First-principles data

Crystal  Space group  Case  experiment  Theory  Remark  Result
anglesite (PbSO$_4$)  -  -  a = 8.48 Å (synchrotron powder XRD, on the paper's own axes)  HSE06+D3  D3 may have made this false  lattice parameter a 8.555 Å; length of lattice vector b 5.443 Å; c 7.022 Å
Tl2SeO4  Pnma  -  a = 7.927, b = 6.086, c = 10.934 Å (291 K, diffraction, on the paper's own axes)  rev-vdW-DF2  -  lattice parameter a 7.976 Å; length of lattice vector b 6.007 Å; c 11.030 Å
WTi$_3$O$_8$  Immm  (001) biaxial strain, ε = -1.2%  -  r2SCAN  -  lattice parameter a 5.877 Å; length of lattice vector b 6.459 Å; c 6.668 Å; ρ 5.976 g/cc; avg. NN distance r$_{NN}$ 1.952 Å; shortest W–neighbor distance in the first coordination shell 1.949 Å
SrW$_2$O$_6$  C2/m  -  -  HSE06  -  lattice parameter a 5.075 Å; length of lattice vector b 8.805 Å; c 5.649 Å; ρ 7.273 g/cc; avg. NN distance r$_{NN}$ 1.959 Å; angle β between the conventional lattice vectors a and c 94.15 degrees
In$_6$Al$_7$  R-3m  -  -  r2SCAN  doubtful: the cell may not be fully relaxed  lattice parameter a 5.597 Å; c 30.02 Å
TaS2  -  sheet  -  PBEsol  -  lattice parameter a 3.331 Å; avg. NN distance r$_{NN}$ 2.460 Å; thickness excluding van der Waals radii 3.069 Å
CuIn  P63/mmc  -  -  r2SCAN  -  lattice parameter a 4.176 Å; c 4.925 Å; ρ 7.963 g/cc; avg. NN distance r$_{NN}$ 2.585 Å; shortest Cu–neighbor distance in the first coordination shell 2.462 Å; maximum first-shell Cu–neighbour separation r$_{max}$ 2.707 Å
InYAl2N4  P3m1  -  -  PBEsol  -  lattice parameter a 3.370 Å; c 10.93 Å; ρ 4.846 g/cc; avg. NN distance r$_{NN}$ 1.984 Å; shortest Y–neighbor distance in the first coordination shell 2.135 Å; maximum first-shell Y–neighbour separation r$_{max}$ 2.279 Å
CsLiSO$_4$  Pnma  -  a = 8.82, b = 5.456, c = 9.456 Å (diffraction, on the paper's own axes)  LDA  -  lattice parameter a 8.323 Å; length of lattice vector b 5.340 Å; c 9.402 Å
BaMgPd$_2$Zn$_2$  P-3m1  -  -  r2SCAN  -  lattice parameter a 4.431 Å; c 7.588 Å; ρ 6.502 g/cc; avg. NN distance r$_{NN}$ 2.777 Å
SmScO$_3$  Pnma  -  a = 5.759, b = 7.963, c = 5.528 Å (orthorhombic perovskite, Pnma setting, powder X-ray diffraction, on the paper's own axes)  r²SCAN+rVV10  -  lattice parameter a 5.761 Å; length of lattice vector b 7.937 Å; c 5.499 Å
Cs$_2$W$_3$O$_9$(TeO$_3$)  P6$_3$  -  a = 7.328, c = 12.408 Å (296 K, diffraction)  HSE06  -  lattice parameter a 7.324 Å; c 12.792 Å